First-principles data

Compound	Space group	System	experimental value	Theory	Average volume per atom [Å^3/atom]
beryllium phosphide	No. 115	-	-	r²SCAN+rVV10	13
Cu3 Ga8 V2	No. 220	-	-	r2SCAN	15
Cs1 Se3 Y1 Zn1	No. 63	-	volume 29.82 Å³/atom (153 K, diffraction)	HSE06	31
Co2 Pt1	No. 63	-	-	r2SCAN	12
K1 O3 Ru1	No. 221	-	-	r2SCAN	12
Ga1 In2 N3	No. 164	-	-	PET-OMAD-S (machine-learned potential)	12
TiAl3-type InPd3	I4/mmm	-	-	PET-OMAD-S (machine-learned potential)	16
lanthanum sulfide iodide	No. 61	-	-	r²SCAN+rVV10	32
CaMg2N2	P-3m1	-0.8% biaxial strain in the (0001) plane	-	LDA	12
cubic BAs	F-43m	-	volume 13.63 Å³/atom (diffraction)	PBE+D3	14
L21 ScCu2Ga	-	-	volume 14.59 Å³/atom (diffraction)	PET-OMAD-S (machine-learned potential)	14
Al1 V5	No. 164	-	-	r2SCAN	14
Ca1 H4 Pb1	No. 187	-	-	LDA	11
Br1 Eu1 F4 Y1	No. 51	-	-	r2SCAN	19
MnTiWO6	P42nm	-	-	r²SCAN+U	11
monteponite (cadmium oxide)	-	-	volume 12.94 Å³/atom (diffraction)	HSE06+D3	13
YHg2	P6/mmm	-	volume 23.23 Å³/atom (diffraction)	r2SCAN	24
Na4 Nb3 O12 Sb1	No. 161	-	-	r2SCAN	12
Li2 Na1 Sb1	No. 225	-	-	r2SCAN	20
As3 P1 S3 Te2	No. 11	-	-	r²SCAN+D4	29
La1 Os2 Si2	No. 139	-	-	PBE	18
cubic perovskite barium metasilicate	No. 221	-	-	PBE0	11
C15 Al2La	-	-	-	PET-OMAD-S (machine-learned potential)	22
Br1 Ca1 Si1	No. 194	-	-	r²SCAN+rVV10	26
As2 Ba1 Mn1 Pd1	No. 123	-	-	PBE	23
C3 Nb2 Zr1	No. 164	-	-	r2SCAN	12
Ni1 Si1 Sr1	No. 129	-	-	r²SCAN+rVV10	23
Cl2O	I41/amd	-	-	r2SCAN	23
HBO2	Cc	-	HBO2 (P21/c): volume 8.87 Å³/atom (diffraction)	r²SCAN+rVV10	7
Y2PdGe3	P6/mmm	-	-	r2SCAN	21
B2 MgRh	-	-	volume 14.88 Å³/atom (diffraction)	MACE-MPA-0 (machine-learned potential)	15
Au2 Na1 Sr1	No. 225	-	-	PBEsol	24